Calculated properties

ZrNi2Zn3 (P6/mmm)
functional: GGA-PBEsol
elastic modulus C33: 263.9 GPa
elastic modulus C44: 64.90 GPa
ħω_p (directional average): 4.370 eV
Drude plasma frequency for light polarized in the basal plane: 3.711 eV
unscreened plasma frequency along c: 5.455 eV
direction-averaged resistivity scaling figure of merit (ρ_0λ): 10.95 10⁻¹⁶ Ω m²

matlockite-type BaClF (P4/nmm)
functional: rev-vdW-DF2
elastic modulus C33: 66.5 GPa
elastic modulus C44: 20.6 GPa
elastic modulus C66: 25.3 GPa
observed: C33 65.6 GPa (sound velocities), C44 20.4 GPa (sound velocities), C66 23.8 GPa (sound velocities)

NaCl-type LaS
functional: r2SCAN+D4
elastic modulus C33: 207 GPa
elastic modulus C44: 23.8 GPa
elastic modulus C66: 23.8 GPa

MgNi2In4 (R-3m)
functional: GGA-PBEsol
elastic modulus C33: 102.0 GPa
elastic modulus C44: 30.82 GPa
Poisson's ratio (Voigt–Reuss–Hill average): 0.314
aggregate compressional wave velocity V_P: 3.898 km/s
speed of sound (shear waves, polycrystal): 2.031 km/s
Debye temperature (elastic): 247.9 K